PBEsol predicts that tetragonal SrMg2PtIn in #107 (remark: without LO-TO splitting) has a top zone-centre optical mode of 270 cm⁻¹.

r2SCAN gives tetragonal Ta8Hg in #139 (remark: without LO-TO splitting) a top zone-centre optical mode of 184 cm⁻¹.

r2SCAN gives monoclinic Cd4Hg2S3TeSe2 in #8 ((001) biaxial strain, ε = -1.2%) (remark: without LO-TO splitting) a top zone-centre optical mode of 284 cm⁻¹.

PBEsol gives monoclinic LiSbO2 in #15 (remark: without LO-TO splitting) a top zone-centre optical mode of 588 cm⁻¹.

SevenNet-0 (machine-learned potential) predicts that orthorhombic RuFeCu4 in #47 (remark: without LO-TO splitting) has a top zone-centre optical mode of 243 cm⁻¹.

PBEsol gives tetragonal Hf2ZrTiO8 in #121 (remark: without LO-TO splitting) a top zone-centre optical mode of 732 cm⁻¹.

HSE06 predicts that trigonal CaTa3ON5 in #144 (remark: without LO-TO splitting) has a top zone-centre optical mode of 925 cm⁻¹.

r2SCAN gives orthorhombic Pd6In3Tl2Ga in #65 (remark: without LO-TO splitting) a top zone-centre optical mode of 195 cm⁻¹.

PET-OMat-S (machine-learned potential) gives tetragonal HfZr4N4 in #87 (remark: without LO-TO splitting) a top zone-centre optical mode of 533 cm⁻¹.

PET-OMAD-S (machine-learned potential) predicts that cubic AgMgBi in #216 (at 3 gigapascals) (remark: without LO-TO splitting) has a top zone-centre optical mode of 178 cm⁻¹.

PBEsol predicts that BaAg2 in P6/mmm (remark: without LO-TO splitting) has a top zone-centre optical mode of 134 cm⁻¹.

r2SCAN predicts that trigonal Al6N5P in #157 ((0001) biaxial strain, ε = -1.2%) (remark: without LO-TO splitting) has a top zone-centre optical mode of 754 cm⁻¹.

SG4 predicts that tetragonal ScZr2MgN in #123 (in the unit cell of ScZr2ZnN) (remark: without LO-TO splitting) has a top zone-centre optical mode of 605 cm⁻¹.

PBEsol predicts that orthorhombic AlNbO4 in #63 (remark: doubtful: two programs disagree under PBEsol; without LO-TO splitting) has a top zone-centre optical mode of 913 cm⁻¹.

HSE06 gives rhombohedral Sc2SbAsO6 in #160 ((10-10) biaxial strain, ε = -0.8%) (remark: without LO-TO splitting) a top zone-centre optical mode of 776 cm⁻¹.

rVV10 predicts that rhombohedral LaBr2 in #160 (remark: without LO-TO splitting) has a top zone-centre optical mode of 177 cm⁻¹.

r2SCAN predicts that GdCoGa2 in Cmmm (remark: without LO-TO splitting) has a top zone-centre optical mode of 278 cm⁻¹.

r2SCAN gives monoclinic RbAlTe2 in #15 (in the unit cell of CsAlTe2) (remark: without LO-TO splitting) a top zone-centre optical mode of 355 cm⁻¹.

r2SCAN predicts that LaLuScAu3 in I4/mmm (remark: without LO-TO splitting) has a top zone-centre optical mode of 186 cm⁻¹.

PBEsol gives cubic Au7Co in #225 (remark: not the ground state; without LO-TO splitting) a top zone-centre optical mode of 170 cm⁻¹.

r2SCAN gives half-Heusler LiGaSi (remark: without LO-TO splitting) a top zone-centre optical mode of 330 cm⁻¹.

BEEF-vdW predicts that MgIn8 in I4/mmm (remark: without LO-TO splitting) has a top zone-centre optical mode of 110 cm⁻¹.

PET-OMAD-S (machine-learned potential) gives tetragonal Au3Pd2 in #139 (remark: without LO-TO splitting) a top zone-centre optical mode of 188 cm⁻¹.

r²SCAN+U predicts that monoclinic Mn6OF11 in #5 (remark: without LO-TO splitting) has a top zone-centre optical mode of 515 cm⁻¹.

GFN1-xTB (tight binding) gives trigonal ZrPt2SSe5 in #156 (remark: doubtful: it relaxed to a cell whose proportions differ from the given one's by over 8%; without LO-TO splitting) a top zone-centre optical mode of 263 cm⁻¹.

SevenNet-0 (machine-learned potential) predicts that rhombohedral AuCoS2 in #166 (remark: without LO-TO splitting) has a top zone-centre optical mode of 377 cm⁻¹.

SevenNet-l3i5 (machine-learned potential) predicts that Cu2Ag6In in Immm (remark: without LO-TO splitting) has a top zone-centre optical mode of 153 cm⁻¹.

r2SCAN gives Mn3CrS6 in R-3 (remark: without LO-TO splitting) a top zone-centre optical mode of 315 cm⁻¹.

r2SCAN predicts that orthorhombic (H3O)LiSO4 in #33 (remark: without LO-TO splitting) has a top zone-centre optical mode of 3008 cm⁻¹.

r²SCAN+U gives orthorhombic KFeF3 in #65 (remark: has imaginary modes; without LO-TO splitting) a top zone-centre optical mode of 459 cm⁻¹.

PET-MAD-S 1.6 (machine-learned potential) predicts that orthorhombic WIn2AsO8 in #65 (in the unit cell of WIn2SbO8) (remark: without LO-TO splitting) has a top zone-centre optical mode of 800 cm⁻¹.

Experimentally, Cu3N (cubic anti-ReO3, Pm-3m) has a highest zone-centre phonon of 629.1 cm⁻¹ (film, FTIR reflectivity and transmissivity). HSE06 predicts that cubic Cu3N (remark: without LO-TO splitting) has a top zone-centre optical mode of 662 cm⁻¹.